Calculated properties

BaPdTe in I41md was studied in r²SCAN+rVV10, where its in-plane electron effective mass m*ab equals 0.34 m₀ and its electron effective mass along c equals 0.33 m₀.
Mn2Ge in I4/mmm was studied in DFT (r2SCAN), where its ρ × λ (worst axis) equals 34.0 ×10⁻¹⁶ Ω m² and its current spin polarization equals -30 %.
Within DFT (r2SCAN), V5Al2C3 in R-3m (+1.5% shear strain between [1-100] and [11-20]) is found to have a mean nearest-neighbour distance of 2.147 Å, a shortest V–neighbor distance in the first coordination shell of 1.982 Å and a maximum distance from V to its first-shell neighbors of 2.087 Å.
amorphous Na-doped SiO2 (24 cation % Na) was studied in r²SCAN with HSE06's shift (remark: a learned potential made the glass), where its calculated Eg (Tauc) equals 6.442 eV and its RI at 633 nm equals 1.492.
TiCuGe in I4/mmm was studied in DFT (r2SCAN), where its shear modulus equals 82.4 GPa, its E equals 208 GPa, its Poisson's ratio ν equals 0.26, its calculated density equals 7.05 g/cc, its bulk modulus B equals 146 GPa and its A^U equals 0.44.
Cr on Sb's site in SrSb2F12 in P-1 was studied in DD-RSH-CAM, where its (3-/2-) defect level above the top of the valence band equals 11.49 eV and its (3-/2-) defect level below the bottom of the conduction band equals 0.05 eV.
Within DFT (r2SCAN), CaAg3Ga2 in Cmmm (-1% biaxial strain in the (001) plane) is found to have an a-axis lattice constant of 5.248 Å, a lattice parameter b of 9.653 Å, a c of 4.548 Å, a calculated density of 7.252 g/cc, a mean nearest-neighbour distance of 2.760 Å and a shortest Ag–neighbor distance in the first coordination shell of 2.721 Å.
Within DFT (r2SCAN), Ag2ZnSiSSe3 in Cm (-2.4% biaxial strain in the (100) plane) is found to have a cell volume per atom of 22.6 Å³/atom.
Mg3Nb6O11 (01-11) in P-3m1 (terminated by a half-occupied layer of Mg over Nb, from the bulk band edges) was studied in hybrid DFT (HSE06), where its surface ionization energy equals 3.21 eV.
Hf4AuGeN2 in P-6m2 was studied in DFT (r2SCAN), where its DOS(EF) equals 0.33 per eV per atom.
Within r²SCAN+rVV10, amorphous Ti79Pb21 oxide (remark: a learned potential made the glass) is found to have a κ_min (Cahill-Pohl, 300 K) of 0.94 W/mK, a high-temperature amorphous limit of thermal conductivity (Cahill–Pohl) of 1.1 W/mK, a longitudinal wave velocity of 5.09 km s⁻¹ and a transverse elastic wave velocity of 2.62 km s⁻¹.
Ca8AuZn2 in C2/m was studied in DFT (r2SCAN), where its stiffness matrix element C44 equals 14.6 GPa, its stiffness matrix element C55 equals 9.2 GPa, its stiffness matrix element C66 equals 15.5 GPa, its stiffness matrix element C15 equals -4.2 GPa, its stiffness matrix element C25 equals 0.5 GPa and its stiffness matrix element C35 equals -1.6 GPa.
Within DFT (r2SCAN), LuPtSi (201) in Pnma is found to have a γ_surf of 1.64 J/m².
Within hybrid DFT (HSE06), Ca2CuF8 in C2/m is found to have a size of the largest magnetic moment inside any copper atomic sphere of 0.61 μB and a size of the largest magnetic moment inside any fluorine atomic sphere of 0.12 μB.
the Al3Be–HfO2 interface was studied in DFT (r2SCAN) (remark: a learned potential made the glass; this method failed a lab check: effective work function on HfO₂), where its effective gate work function φm,eff equals 3.393 eV.
Within DFT (r2SCAN), the (001) surface of La4Ni3Zn in Pmm2 is found to have a H2O adsorption energy (r2SCAN) of -0.75 eV, a NH3 adsorption energy (r2SCAN) of -0.67 eV and a H2O adsorption energy minus NH3 adsorption energy with the r2SCAN meta-GGA functional of -0.080 eV.
Within r²SCAN with HSE06 band edges, iron on the arsenic site (Fe_{As}) in Cu6As4S9 in P1 (site 1a at 0.87 0.29 0.37) (remark: further charges may be stable) is found to have a ZPL energy for hole capture by the -2 charge state of 0.82 eV, a reorganization energy for hole capture by the q = -2 defect of 0.19 eV, a ⟨ħω⟩ (h⁺ capture, initial q = -2) of 18 meV, a lower limit of the Huang-Rhys parameter for hole capture at q = -2 of 10.9, a classical barrier for nonradiative hole capture in charge state -2 of 0.51 eV and a photoluminescence peak energy for radiative recombination of a valence-band hole with the defect in charge state -2 of 0.63 eV.
Within DFT (r2SCAN), Mg3IrZn2 in P2/m is found to have a stiffness matrix element C12 of 81.0 GPa, a stiffness matrix element C22 of 126 GPa, a stiffness matrix element C23 of 63.5 GPa and a stiffness matrix element C33 of 167 GPa.
Experimentally, C18H20 (P-1) has a volume of 9.22 Å³/atom (291 K, diffraction). C18H20 in P-1 was studied in r²SCAN+rVV10, where its cell volume per atom equals 8.5 Å³/atom.
Within DFT (r2SCAN), Ni5Rh4Ir in C2/m is found to have a Ni-site μ_spin magnitude (incl. SOC) of 0.89 μB, a Rh-site μ_spin magnitude (incl. SOC) of 0.63 μB, an Ir-site μ_spin magnitude (incl. SOC) of 0.46 μB and a total spin magnetization with SOC of 7.06 μB per formula unit.
La2MgCu3Zn4 in P-4m2 was studied in DFT (r2SCAN), where its ratio of absorption cross-section to particle volume for a small sphere suspended in water at wavelengths of 400 to 700 nm equals 25 μm²/μm³ and its ratio of absorption cross-section to particle volume for a small sphere suspended in water at wavelengths of 700 to 1350 nm equals 4.4 μm²/μm³.
Within r²SCAN+rVV10, YGeBi in Cmcm is found to have a ratio of absorption cross-section to particle volume for a small sphere suspended in water at wavelengths of 400 to 700 nm of 15 μm²/μm³ and a ratio of absorption cross-section to particle volume for a small sphere suspended in water at wavelengths of 700 to 1350 nm of 4.2 μm²/μm³.
Within r²SCAN+U+rVV10, CdCl2-type NiCl2 is found to have a mean Ni spin magnetic moment including the spin polarization it induces of 2 μB.
Within DFT (r2SCAN), Mg3HfNi8Ga4 in Pmmm is found to have a cell volume per atom of 12.8 Å³/atom.